First-principles data

1. FePTa4 [P4/mcc]: r2SCAN meta-GGA (remark: metallic, and in good metals electrons carry most of the heat) bulk over shear modulus 1.94, longitudinal sound speed 5.19 km/s, transverse sound speed 2.87 km/s, mean sound speed 3.20 km/s, Debye temperature 381 K, minimum lattice thermal conductivity 0.97 W/(m K)
2. BiI6Rh [C2], uniaxially strained by -1.5% along [100]: SevenNet-l3i5+D3(BJ) (machine-learned potential) energy relative to the unstrained cell 0.613 meV/atom, uniaxial stress, positive in tension -0.352 GPa
3. Cu2HgS2SiTe2(1 0 0) surface [C2]: r2SCAN meta-GGA surface ionization energy 4.82 eV
4. Nb4VMn5 [P4/mmm], (110) surface, 8.5 Å film: MACE-MPA-0 (machine-learned potential) surface energy 1.98 J/m2
5. La10Si17 [Imm2]: r2SCAN meta-GGA states at the Fermi level per eV per atom of its element (La 5d) 0.44, states at the Fermi level per eV per atom of its element (La 4f) 0.075, states at the Fermi level per eV per atom of its element (Si 3p) 0.17
6. MoPt2S8V [P2]: r2SCAN+rVV10 formation energy -0.68 eV/atom
7. Zr2N [R-3m]: r2SCAN meta-GGA computed band gap 0.00 eV
8. hexagonal BaSe3Zr [P63/mmc]: r2SCAN+rVV10 nearest neighbours (Zr–Se) 2.68 Å, nearest neighbours (Ba–Se) 3.58 Å
9. AlB2-type TaB2 [P6/mmm], -1.2% biaxial strain in the (10-10) plane: BEEF-vdW volume 9.1 Å³/atom; vs measured: unstrained TaB2 (P6/mmm): volume 8.81 Å³/atom (diffraction)
10. Ti5WZn2 [I4/mmm]: PET-OMAD-S (machine-learned potential) lowest optical phonon at the zone centre (negative if imaginary) 88.66 cm⁻¹
11. VCo8 [I4/mmm]: r2SCAN meta-GGA colour CIELAB (L*) 83, colour CIELAB (a*) 1, colour CIELAB (b*) 3, colour CIELAB (C*) 4
12. Al2Ca3Li2Mg2N6 [P21/c]: an estimate of Ce³⁺'s light (r2SCAN+U ΔSCF and a learned potential's force constants) estimated Stokes shift of Ce³⁺ 0.25 eV, estimated width of each of Ce³⁺'s two emission bands at 300 K 215 meV
13. NdO9Ta3 [P21/m]: r2SCAN meta-GGA elastic constant (C11) 261 GPa, elastic constant (C12) 57.9 GPa, elastic constant (C13) 123 GPa, elastic constant (C22) 382 GPa, elastic constant (C23) 36.6 GPa, elastic constant (C33) 246 GPa
14. Ag3I6MnO18 [P-1]: HSE06 hybrid DFT computed least direct gap 2.50 eV, computed band gap with spin-orbit coupling 2.41 eV
15. GaLa2Ni4Sn3 [P-4m2]: r2SCAN meta-GGA unscreened plasma energy of free electrons 4.06 eV, least unscreened plasma energy over polarisations 3.24 eV, lowest plasmon 13.48 eV, plasmonic quality −ε1/ε2 at 633 nm 0.19, sunlight absorbed by an opaque piece 44 %, daylight through a 10 nm film 38 %
16. AcCl6KRb2 [P21/c]: r2SCAN+rVV10 energy above hull 60 meV/atom, cohesive energy 3.95 eV/atom, density 3.12 g/cm³, formation energy with spin-orbit coupling -2.522 eV/atom